{"formula": "cesium thallium chloride Cs2TlCl5", "sg": "I4mm", "case": "uniaxial strain ε = -0.75% along [110]", "xc": "LDA", "volume [Å3/atom]": 32.0, "measured": "unstrained Cs2TlCl5 (Pnma): volume = 32.49 Å³/atom (diffraction)"}
{"formula": "chalcopyrite CdSnP2", "sg": "I-42d", "case": "+1% biaxial strain in the (100) plane", "xc": "PBEsol", "volume [Å3/atom]": 25.3}
{"formula": "rubidium plutonium oxide Rb4PuO5", "sg": "I4/m", "xc": "r2SCAN+U", "volume [Å3/atom]": 23.4}
{"formula": "intermetallic NbIr5Al4", "sg": "P4/mmm", "xc": "PBEsol", "volume [Å3/atom]": 13.8}
{"formula": "calcium zirconium vanadium oxide Ca7Zr4VO16", "sg": "Cm", "xc": "r²SCAN", "volume [Å3/atom]": 13.0}
{"formula": "TlAg2AlSe4", "sg": "I-4", "xc": "r2SCAN+rVV10", "volume [Å3/atom]": 26.4}
{"formula": "Si", "sg": "Ia-3", "case": "at 4.5 GPa", "xc": "spline MEAM (force field)", "volume [Å3/atom]": 16.9, "measured": "Si (Ia-3) at ambient pressure: volume = 18.26 Å³/atom (diffraction)"}
{"formula": "scandium yttrium aluminum nitride Sc2YAlN4", "sg": "Cm", "xc": "r²SCAN", "volume [Å3/atom]": 11.9}
{"formula": "thortveitite-type cadmium diarsenate", "xc": "r²SCAN", "volume [Å3/atom]": 13.8, "measured": "volume = 13.55 Å³/atom (293 K, diffraction)"}
{"formula": "elemental gallium (Ga)", "sg": "Cmcm", "xc": "PBEsol", "volume [Å3/atom]": 18.2, "measured": "volume = 18.68 Å³/atom (257 K, diffraction)"}
{"formula": "iridium(IV) sulfide (IrS2)", "sg": "P4_2/mnm", "xc": "MACE-MPA-0 (machine-learned potential)", "volume [Å3/atom]": 17.7, "measured": "IrS2 (Pnma): volume = 16.54 Å³/atom (diffraction)"}
{"formula": "Cs2Hg3Zr2S8", "sg": "P-1", "xc": "MACE-MPA-0 (machine-learned potential)", "volume [Å3/atom]": 32.8}
{"formula": "Sr4CdHgP2As2", "sg": "Pm", "xc": "r²SCAN", "volume [Å3/atom]": 29.9}
{"formula": "Sc4N2S3", "sg": "C2/m", "xc": "r²SCAN", "volume [Å3/atom]": 17.4}
{"formula": "intermetallic TaMoW2", "sg": "P2/m", "xc": "SG4", "volume [Å3/atom]": 16.0}
{"formula": "Ba2Nb2O7", "sg": "C2/m", "case": "at 16 GPa", "xc": "SevenNet-l3i5 (machine-learned potential)", "volume [Å3/atom]": 14.0}
{"formula": "calcium iron oxide Ca3FeO4", "sg": "Cm", "xc": "r²SCAN", "volume [Å3/atom]": 12.7}
{"formula": "Li4TeO5", "sg": "I4/m", "xc": "r²SCAN", "volume [Å3/atom]": 9.2, "measured": "Li4TeO5 (P-1): volume = 9.12 Å³/atom (diffraction)"}
{"formula": "indium tin fluoride InSnF3", "sg": "Cm", "xc": "r2SCAN+rVV10", "volume [Å3/atom]": 19.2}
{"formula": "thulium silver selenide TmAgSe2", "sg": "P2_12_12_1", "xc": "r²SCAN", "volume [Å3/atom]": 24.1}
{"formula": "SrNi3Zn2", "sg": "P6/mmm", "xc": "r²SCAN", "volume [Å3/atom]": 15.3}
{"formula": "Cd3MgS2Te2", "sg": "Pmm2", "case": "+1.6% biaxial strain in the (100) plane", "xc": "r²SCAN", "volume [Å3/atom]": 29.9}
{"formula": "cerium promethium chloride CePmCl5", "sg": "P2_1/m", "xc": "r2SCAN+U", "volume [Å3/atom]": 27.2}
{"formula": "strontium hexafluorogermanate (SrGeF6)", "sg": "Fm-3m", "xc": "HSE06", "volume [Å3/atom]": 18.7}
{"formula": "Ir3SiO8", "sg": "Immm", "xc": "HSE06", "volume [Å3/atom]": 9.8}
{"formula": "K2AgIn3Se6", "sg": "C2/c", "xc": "r2SCAN+rVV10", "volume [Å3/atom]": 29.9, "measured": "volume = 29.69 Å³/atom (293 K, diffraction)"}
{"formula": "intermetallic YRh4In6", "sg": "I-42m", "xc": "r²SCAN", "volume [Å3/atom]": 21.3}
{"formula": "KBaOH", "sg": "P4/nmm", "xc": "PBEsol", "volume [Å3/atom]": 21.4}
{"formula": "In4NAs2Sb", "sg": "R3m", "xc": "r²SCAN", "volume [Å3/atom]": 26.6}
{"formula": "HfRuGe", "sg": "Ima2", "xc": "r²SCAN", "volume [Å3/atom]": 16.1}
{"formula": "intermetallic BaCdPt2In", "sg": "F222", "xc": "SevenNet-l3i5 (machine-learned potential)", "volume [Å3/atom]": 24.8}
{"formula": "intermetallic VNi7", "sg": "P-6m2", "xc": "r²SCAN", "volume [Å3/atom]": 10.6}